Calculations on Ge2 Na3 Np1 Te6 (C2/m, #12) with r2SCAN+rVV10 yield a plasma frequency of 1.93 eV, a rms Fermi velocity of 3.35 ×10⁵ m/s, a resistivity times mean free path of 49.4 ×10⁻¹⁶ Ω m², a lowest plasma frequency of 0.88 eV, a highest plasma frequency of 2.29 eV and a resistivity times mean free path along best axis of 35.4 ×10⁻¹⁶ Ω m².
Calculations on Cu3 Gd3 Sb4 (I-43d, #220) with r2SCAN yield a bulk over shear modulus of 1.50, a longitudinal sound speed of 4.21 km/s, a transverse sound speed of 2.50 km/s, a mean sound speed of 2.77 km/s, a Debye temperature of 293 K and a minimum lattice thermal conductivity of 0.65 W/(m K).
Calculations on Ga1 Mn3 N1 (Pm-3m, #221) with r2SCAN yield an absorption of a small sphere in water (400 to 700 nm) of 16 μm²/μm³ and an absorption of a small sphere in water (700 to 1350 nm) of 7.8 μm²/μm³.
With r2SCAN, we obtain for Ga1 Mg2 Sc1 (P4/mmm, #123) a states at the Fermi level per eV per atom of its element (Sc 3d) of 0.93, a states at the Fermi level per eV per atom of its element (Ga 4s) of 0.009 and a states at the Fermi level per eV per atom of its element (Ga 4p) of 0.53.
Calculations on an Al substitutional on Sb in stibnite (Sb2S3) (site 4c at 0.35 0.25 0.97, in the growth that favours it most) with r2SCAN+rVV10 with HSE06 band edges (remark: further charges may be stable) yield a formation energy with Fermi level at valence band top (charge 0) of 0.68 eV, a formation energy with Fermi level at valence band top (charge -1) of 2.37 eV and a formation energy with Fermi level at valence band top (charge -2) of 3.69 eV.
With PBEsol, we obtain for MgPb2SSe2 (P-3m1) a mean electron mass of 0.24 m_e.
Calculations on Dy2 Na3 O6 Tb1 (C2/m, #12) with r2SCAN (remark: 4f levels left out) yield a computed band gap of 5.0 eV.
With r2SCAN, we obtain for Ca1 O10 P2 Sn2 (Fddd, #70) an energy above hull of 64 meV/atom, a cohesive energy of 5.27 eV/atom, a density of 4.56 g/cm³ and a formation energy with spin-orbit coupling of -2.349 eV/atom.
With WC, we obtain for Hf1 Li1 Nb1 O6 Sr1 (F-43m, #216) a computed band gap of 2.5 eV.
Calculations on Ba1 Rh2 Sn1 (R-3m, #166) with HSE06 yield a computed band gap of 0.0 eV.
With r2SCAN, we obtain for the (0 0 1) Ho2 Ni1 Sn6 surface (Cmmm, #65) (a half layer of Ho2Sn2 termination above NiSn4) a surface energy of 1.1 J/m2.
With r2SCAN, we obtain for La1 Rh4 Sn1 (F-43m, #216) a states at Fermi level with spin-orbit coupling of 0.87 per eV per atom.
With r2SCAN, we obtain for Nb8 Pd1 (I4/mmm, #139) a bulk modulus of 184 GPa.
With Boltzmann equation in r2SCAN, with As's mass set to 16, we obtain for chalcopyrite CdSnAs2 (I-42d, #122) (temperature: 300, mass of: As, mass: 16.0) (remark: without scattering by electrons) a mean lattice thermal conductivity at 300 K by the Boltzmann equation in r2SCAN, with one element's mass changed of 11.12 W/(m K), a lattice thermal conductivity in its best direction at 300 K by the Boltzmann equation in r2SCAN, with one element's mass changed of 11.14 W/(m K), a lattice thermal conductivity in its worst direction at 300 K by the Boltzmann equation in r2SCAN, with one element's mass changed of 11.11 W/(m K), a ratio of the best direction's lattice thermal conductivity to the worst's at 300 K by the Boltzmann equation in r2SCAN, with one element's mass changed of 1.00, a mean lattice thermal conductivity with one isotope of each element at 300 K by the Boltzmann equation in r2SCAN, with one element's mass changed of 11.60 W/(m K) and a lattice thermal conductivity along a at 300 K by the Boltzmann equation in r2SCAN, with one element's mass changed of 11.11 W/(m K).
With r2SCAN, we obtain for Cr5 Rb1 S8 (C2/m, #12) a rms displacement at 298 K (S, a) of 0.080 Å, a rms displacement at 298 K (S, b) of 0.076 Å and a rms displacement at 298 K (S, c) of 0.083 Å.
With r2SCAN, we obtain for Al5 Ni4 Ta1 (P4/mmm, #123) a plasma frequency of 4.73 eV, a rms Fermi velocity of 5.47 ×10⁵ m/s, a resistivity times mean free path of 12.6 ×10⁻¹⁶ Ω m², a lowest plasma frequency of 3.72 eV, a highest plasma frequency of 5.16 eV and a resistivity times mean free path along best axis of 10.7 ×10⁻¹⁶ Ω m².
With r2SCAN+rVV10, we obtain for Cd(OH)2 (P-3m1) a hole mass (in the ab plane) of 1.0 m_e and a hole mass (along c) of 1.9 m_e.
With LAK, we obtain for K2 O3 Si1 (P21/c, #14) a volume of 17 Å³/atom. Measurements on K2 O3 Si1 (P21/c) find a volume of 16.80 Å³/atom (diffraction).
Calculations on Co1 Ge1 Mg1 (P4/nmm, #129) with r2SCAN yield an energy of formation of -0.2 eV/atom.
Calculations on electrons in the conduction band of C4H5LiO2 (C2/c, #15) with r2SCAN + SOC (remark: The electrons are so heavy that they may hop rather than move in bands, which the calculation assumes) yield a Seebeck coefficient at 900 K (doping 1e+18 per cm³) of -795 μV/K, a Seebeck coefficient at 900 K (doping 1e+19 per cm³) of -597 μV/K, a Seebeck coefficient at 900 K (doping 1e+20 per cm³) of -398 μV/K and a Seebeck coefficient at 900 K (doping 1e+21 per cm³) of -194 μV/K.
Calculations on Ca2 Ge3 Pt6 (P-62m, #189) with r2SCAN yield a field gradient Vzz (Ca) of 2.15 ×10²¹ V/m², a field gradient's asymmetry (Ca) of 0.00, a quadrupole coupling size (Ca) of 2.12 MHz, a highest NQR line (Ca) of 0.454 MHz, a field gradient Vzz (Ge) of 9.08 ×10²¹ V/m² and a field gradient's asymmetry (Ge) of 0.70.
Calculations on a Ti substitutional on Hf next to a Hf vacancy in polar orthorhombic HfO2 (Pca21, #29) with r2SCAN (remark: Ti_Hf–v_Hf(-5) may not be converged; Ti_Hf–v_Hf(-6) may not be converged; Ti_Hf–v_Hf can rearrange into a lower defect) yield a transition level above valence band (-5/-6) of 4.94 eV.
Calculations on O5 P1 Te1 (Pnma, #62) with r2SCAN yield a density of 4.35 g/cm³.
With r2SCAN, we obtain for Zr5Co2Ni (I4/mcm) a quadrupole coupling size (Ni) of 2.39 MHz and a highest NQR line (Ni) of 1.19 MHz.